Reported measurements

compound & method & unit cell volume [Å³] \\
\hline
H8PdC6N4Cl2 (P-1, Z = 1, 100 K, diffraction) & experiment & 242 \\
PuSe (Fm-3m, Z = 4, diffraction) & experiment & 192.4 \\
KCuMoS4 (I-4, Z = 2, single crystal, single-crystal diffraction) & experiment & 340.1 \\
Mg3V2O8 (Cmce, 52 atoms per cell, powder XRD) & experiment & 576.3 \\
YSbPd (MgAgAs type (half-Heusler), F-43m, 12 atoms per cell) & experiment & 274.3 \\
C15H9N2 (P-1, Z = 2, 295 K, diffraction) & experiment & 552.6 \\
CuPH5O5 (P21/c, 48 atoms per cell, 296 K, diffraction) & experiment & 432.8 \\
NaBrO3 (cubic, P213, Z = 4, 300 K) & experiment & 301.4 \\